DFT results

Within HSE06, C8H10ClN3O (space group P-1) is found to have a theoretical electronic band gap of 3.70 eV. Within r2SCAN, Ca2Pt7GaP3 (space group I-4m2) is found to have a theoretical electronic band gap of 0.00 eV. cubic TiC (uniaxial [110] strain of +1%, laterally clamped) was studied in HSE06, where its theoretical electronic band gap equals 0.00 eV. AlTe (space group R-3m) was studied in r2SCAN+rVV10, where its theoretical electronic band gap equals 1.23 eV. Cr3Nb(PO4)6 (space group R3) was studied in HSE06, where its theoretical electronic band gap equals 0.90 eV. Within r2SCAN+rVV10, KCaSbI6 (space group P312) is found to have a theoretical electronic band gap of 2.73 eV. GdRhIn5 (space group P4/mmm) was studied in r2SCAN, where its theoretical electronic band gap equals 0.00 eV. Within MS-PBEl, Zr5Hg (space group P4/mmm) is found to have a theoretical electronic band gap of 0.00 eV. Within PBEsol, InAlPSb (space group R3m) (on the lattice of InGaPSb) is found to have a theoretical electronic band gap of 0.00 eV. Ca2Sc2CBi2 (space group I4/mmm) was studied in r2SCAN, where its theoretical electronic band gap equals 0.00 eV. PdBi2 (space group Fm-3m) was studied in r2SCAN+rVV10, where its theoretical electronic band gap equals 0.00 eV. When PdBi2 (C2/m) is measured, the band gap is 0 eV (a metal, no gap). Within r2SCAN, Sr6Ca3Ir (space group Cmcm) is found to have a theoretical electronic band gap of 0.00 eV. LaAu2Ga2 (space group P4/nmm) was studied in r2SCAN, where its theoretical electronic band gap equals 0.00 eV. NaH6TeO6F (space group R3) was studied in HSE06, where its theoretical electronic band gap equals 6.01 eV. Within HSE06, SnGe2O6 (space group Pbcn) is found to have a theoretical electronic band gap of 3.75 eV. Within GW (G₀W₀@HSE06), Sn2ZrS3Se3 (space group P3m1) (P = 2 GPa) is found to have a theoretical electronic band gap of 1.40 eV. C13H12Br2N2Zn (space group P-1) was studied in HSE06, where its theoretical electronic band gap equals 2.50 eV. Within HSE06, KGdSiS4 (space group P21) is found to have a theoretical electronic band gap of 3.76 eV. Within HSE06, Mg3In2Sn6 (space group P-1) is found to have a theoretical electronic band gap of 0.00 eV. ordered InSb0.25P0.75 (space group P-43m) was studied in HSE06, where its theoretical electronic band gap equals 0.67 eV. RbN3 (space group R-3m) was studied in mBJ, where its theoretical electronic band gap equals 6.01 eV. Within HSE06, Ta2Nb3Te4 (space group Cm) is found to have a theoretical electronic band gap of 0.00 eV. Within HSE06, ZrTiGe (space group P4/nmm) is found to have a theoretical electronic band gap of 0.00 eV. C2H2N2O (space group Pnma) (P = 4 GPa) was studied in B1WC, where its theoretical electronic band gap equals 5.03 eV. Within HSE06, AlGe2Sb (space group I-42d) is found to have a theoretical electronic band gap of 0.81 eV. CoZr6Br15 (space group Im-3m) was studied in HSE06, where its theoretical electronic band gap equals 1.69 eV. TlDy15O23(O2) (space group P1) was studied in HSE06 (remark: 4f levels left out), where its theoretical electronic band gap equals 4.09 eV. Co2RuAl (space group Fm-3m) was studied in r2SCAN, where its theoretical electronic band gap equals 0.00 eV. Within HSE06, La2Se2S (space group Ibam) is found to have a theoretical electronic band gap of 0.96 eV. SrSnZr2O6 (space group R3) (at 8 GPa) was studied in HSE06, where its theoretical electronic band gap equals 3.71 eV. Within r2SCAN, ordered Al0.5In0.5N (space group P-4m2) (uniaxial strain ∥ [100]: +3%) is found to have a theoretical electronic band gap of 1.42 eV. In the lab, Al0.5In0.5N (alloy, wurtzite, P63mc) shows an optical gap of 2.56 eV (film, sputtered on sapphire, degenerate n-type 10^20-10^21 cm-3, Burstein-Moss shifted). La3MoO7 (space group Pmn21) was studied in HSE06, where its theoretical electronic band gap equals 1.60 eV.